First-principles data

Crystal, Space group, Case, Method, Result, measured
MgSiO3, "C2/m, no. 12", -, "r2SCAN, harmonic", r2SCAN first phonon gap ω_top/ω_bottom (no gap = 1) 1.09; r2SCAN zero-point vibrational energy 90.8 meV atom⁻¹; vibrational contribution to the entropy at 298 K using the r²SCAN functional 60.5 J/(mol K), MgSiO3 (phase not stated): standard entropy = 67.78 J/(mol K) (298 K)
hafnium nickel boride (HfNi2B2), "I4/mmm, no. 139", -, "r2SCAN, harmonic", r2SCAN first phonon gap ω_top/ω_bottom (no gap = 1) 1.33; r2SCAN zero-point vibrational energy 61.4 meV atom⁻¹; vibrational contribution to the entropy at 298 K using the r²SCAN functional 100.5 J/(mol K), -
PbCu2CdTe3S, "Cm, no. 8", -, "r2SCAN+rVV10, harmonic", r2SCAN first phonon gap ω_top/ω_bottom (no gap = 1) 1.44; r2SCAN zero-point vibrational energy 22.8 meV atom⁻¹; vibrational contribution to the entropy at 298 K using the r²SCAN functional 347.2 J/(mol K), -
rubidium vanadium fluoride (RbVF6), "R-3, no. 148", -, "r2SCAN, harmonic", r2SCAN first phonon gap ω_top/ω_bottom (no gap = 1) 1.3; r2SCAN zero-point vibrational energy 53.1 meV atom⁻¹; vibrational contribution to the entropy at 298 K using the r²SCAN functional 232.8 J/(mol K), -
Be7SiN6, "Pmm2, no. 25", -, "r2SCAN, harmonic", r2SCAN first phonon gap ω_top/ω_bottom (no gap = 1) 1; r2SCAN zero-point vibrational energy 117.6 meV atom⁻¹; vibrational contribution to the entropy at 298 K using the r²SCAN functional 95 J/(mol K), -
magnesium zirconium nitride (MgZr3N), "Pm-3m, no. 221", element: Zr, "r2SCAN, harmonic", r2SCAN first phonon gap ω_top/ω_bottom (no gap = 1) 1.77; r2SCAN zero-point vibrational energy 44.2 meV atom⁻¹; vibrational contribution to the entropy at 298 K using the r²SCAN functional 137.5 J/(mol K); average vibrational frequency of Zr (r2SCAN) 155 1/cm; zirconium mean force constant ⟨F⟩ calculated with r2SCAN 158 N/m; single-axis r.m.s. atomic displacement √⟨u²⟩ of Zr at T = 0 K (r2SCAN meta-GGA) 0.0377 Å, -
c-BN, -, -, "r2SCAN, harmonic", r2SCAN first phonon gap ω_top/ω_bottom (no gap = 1) 1; r2SCAN zero-point vibrational energy 159.4 meV atom⁻¹; vibrational contribution to the entropy at 298 K using the r²SCAN functional 6.4 J/(mol K), "BN (P63/mmc): standard entropy = 15 J/(mol K) (298.15 K, evaluated compilation)"
cesium protactinium oxide (CsPaO3), "Pm-3m, no. 221", -, "r2SCAN, harmonic", r2SCAN first phonon gap ω_top/ω_bottom (no gap = 1) 1.74; r2SCAN zero-point vibrational energy 43.2 meV atom⁻¹; vibrational contribution to the entropy at 298 K using the r²SCAN functional 140.5 J/(mol K); r2SCAN ω_tilt of the octahedra (imaginary shown as negative) 180 1/cm, -
Ca3SiO5, "P63mc, no. 186", -, "r2SCAN, harmonic", r2SCAN first phonon gap ω_top/ω_bottom (no gap = 1) 1.41; r2SCAN zero-point vibrational energy 71.5 meV atom⁻¹; vibrational contribution to the entropy at 298 K using the r²SCAN functional 165.6 J/(mol K), "Ca3SiO5 (trigonal, R-3m): standard entropy = 168.6 J/(mol K) (298 K)"
lanthanum protactinium oxide (LaPaO4), "I41/amd, no. 141", -, "r2SCAN, harmonic", r2SCAN first phonon gap ω_top/ω_bottom (no gap = 1) 1.03; r2SCAN zero-point vibrational energy 56.4 meV atom⁻¹; vibrational contribution to the entropy at 298 K using the r²SCAN functional 133.2 J/(mol K), -
Mg2InPN4, "Pmn21, no. 31", -, "r2SCAN, harmonic", r2SCAN first phonon gap ω_top/ω_bottom (no gap = 1) 1.12; r2SCAN zero-point vibrational energy 87.1 meV atom⁻¹; vibrational contribution to the entropy at 298 K using the r²SCAN functional 113.6 J/(mol K), -
HfTiAl, P63/mmc, -, "r2SCAN, harmonic", r2SCAN first phonon gap ω_top/ω_bottom (no gap = 1) 1.05; r2SCAN zero-point vibrational energy 37.4 meV atom⁻¹; vibrational contribution to the entropy at 298 K using the r²SCAN functional 90.0 J/(mol K), -